First-principles data

| crystal | symmetry | case | theory | volume [Å³ per atom] | measured |
|---|---|---|---|---|---|
| Ga2Pt8Mn | C2/m | - | r2SCAN meta-GGA | 15 | - |
| Zn3Mo | Pm-3m | - | AM05 | 14 | - |
| CaInCl3 | R3m | - | HSE06 hybrid DFT | 32 | - |
| SrBa2Br6 | P-62m | - | DFT (PBEsol) | 31 | - |
| selenium | R-3m | under 8 GPa pressure | DFT-LDA | 20 | Se (P21/c) at ambient pressure: volume = 29.25 Å³/atom (150 K, diffraction) |
| SnHgAu2SeTe3 | Cm | - | DFT (PBEsol) | 31 | - |
| ZnMg2C3N6 | C2/m | - | r2SCAN meta-GGA | 11 | - |
| PbVO2 | R-3m | - | r²SCAN+rVV10 | 14 | - |
| ZrIrPdCu | Pmmm | - | r2SCAN meta-GGA | 15 | - |
| SnGeSeTe | R3m | - | r2SCAN meta-GGA | 28 | - |
| chromium germanium carbide MAX phase | - | - | AM05 | 11 | - |
| Cu2MgSiTe4 | Amm2 | - | DFT (PBEsol) | 27 | - |